First-principles data

Pt3Ru (space group Pm-3m, no. 221) by LDA -> average volume per atom 14.4 Å³ per atom
V2WPd (space group Cmmm) by r²SCAN (remark: The state that began with all its spins parallel has lost its moments, and lies 7.4 meV per spin above this order in r2SCAN, which is far less than parallel spins do in the model. So its spins don't follow the model, and none of these values can be relied on) -> Curie–Weiss temperature -861 K
Hf5Ga2N3 (space group R-3m, no. 166) by r²SCAN -> real part of the dielectric function at 633 nm 4.5, imaginary permittivity ε″ at 633 nm 26
AuZn(100)/Ca4Sb2O(001) by r2SCAN+rVV10 (remark: this method failed a lab check: work of separation) -> interface separation energy 1.32 J/m^2
cubic perovskite sodium tantalate by B3LYP -> average volume per atom 12.5 Å³ per atom [observed: volume = 12.15 Å³/atom (diffraction)]
ZrNi2Ga/α-Ga2O3(0001) Schottky contact by r²SCAN -> interfacial energy -1.12 J/m^2
P-4m2 HgCdTe2(100) [zincblende (110)] on F-43m AgI(110), fit 2 by r2SCAN+rVV10 -> interface separation work (W_sep) 0.55 J/m^2, shortest interfacial contact distance 2.71 angstrom, interface dipole potential step -0.47 eV
Al7Ag5 (space group Pm, no. 6) by r²SCAN -> number of electrons in occupied 4d states per Ag atom 9.7, centroid of the occupied Ag 4d PDOS (EF = 0) -5.76 eV, number of electrons in occupied 3p states per Al atom 2.3, centroid of the occupied Al 3p PDOS (EF = 0) -4.25 eV
InMoTi2 (space group P4/mmm, no. 123) by r²SCAN -> formation enthalpy -0.29 eV per atom
ZnMnGe2O6 (space group P21/c) by r2SCAN+U -> shortest Ge–O bond length 1.73 angstrom, shortest Zn–O bond length 1.93 angstrom, shortest Mn–O bond length 2.13 angstrom
Ca2Si3 (space group Cmcm, no. 63) by r²SCAN -> interband contribution to ε2 at 0.5 eV 43, interband contribution to ε2 at 0.75 eV 32, interband contribution to ε2 at 1 eV 30, interband contribution to ε2 at 1.25 eV 23, interband contribution to ε2 at 1.5 eV 12, interband contribution to ε2 at 2 eV 5.0
ordered Cd0.25Zn0.75O (space group P-4m2, no. 115) by LDA (remark: without LO-TO splitting) -> highest optical phonon frequency at Γ 541 cm-1
Pt2In3 (space group P-3m1) by r2SCAN+rVV10 -> density 12.29 g/cm^3, formation energy with respect to competing phases 0 meV atom⁻¹, cohesive energy 4.63 eV per atom, N(EF) 0.20 per eV per atom
Co2Nb2Mg (space group P4/mbm, no. 127) by r²SCAN -> largest magnetic moment from the spin density integrated over an atomic sphere 1.03 μB, splitting between spin-up and spin-down bands averaged over the top 1 eV of filled states 0.049 eV, average spin splitting in the lowest 1 eV of unoccupied states 0.077 eV, energy of the most stable non-altermagnetic spin configuration with respect to the most stable altermagnetic one 8.0 meV per magnetic atom
ferrielectric CIPS by r2SCAN+rVV10 -> formation enthalpy -0.45 eV per atom
Zn6La4MgCa (space group I4/mmm, no. 139) by PET-OMat-S (machine-learned potential) -> average volume per atom 25.2 Å³ per atom
C40 TiSi2 (space group P6222), at 600 K by r²SCAN (remark: metallic, and in good metals electrons carry most of the heat; by r2SCAN, their part is 54 W/(m K) at 300 K; the lattice part leaves out scattering by electrons, so may be too high) -> lattice thermal conductivity κL in the a direction 9.2 W m⁻¹ K⁻¹, lattice contribution to the b-axis thermal conductivity 9.2 W m⁻¹ K⁻¹, lattice thermal conductivity along [001] 11 W m⁻¹ K⁻¹
half-Heusler titanium cobalt antimonide by LAK -> average volume per atom 17.4 Å³ per atom
N3H12FeP2O6F4 (space group P21/m, no. 11) by r2SCAN+U+rVV10 (remark: has imaginary modes; without LO-TO splitting) -> highest optical phonon frequency at Γ 3544 cm-1
bixbyite scandium oxide by r2SCANh -> orientation-averaged shear modulus G 89.5 GPa, isotropic modulus of elasticity E 231 GPa, Poisson's ratio (polycrystalline average) 0.293, C11 295 GPa, C12 132 GPa, C13 132 GPa [observed: shear modulus = 90.5 GPa (on a polycrystal), Young's modulus = 220 GPa (cubic, 293 K), Poisson's ratio = 0.288 (polycrystal, 99.8% dense, ultrasonic pulse-echo)]
Ni3ScP2 (space group C2/m, no. 12) by r²SCAN -> reflectance at a wavelength of 450 nm 45 %, reflectance at a wavelength of 550 nm 48 %, reflectance at a wavelength of 633 nm 49 %, reflectance at a wavelength of 650 nm 49 %
Pt14PdRu (space group P4/mmm, no. 123) by r²SCAN -> abs(m_spin) on Ru (SOC) 1.50 μB
Sr2NbN3 (space group C2/c), (001) surface, ending in N over Sr by r²SCAN -> surface energy per unit area 0.97 J/m^2
NbTaAsP (space group Cm, no. 8), superlattice with a 1 + 1 repeat by PBEsol -> formation enthalpy -0.87 eV per atom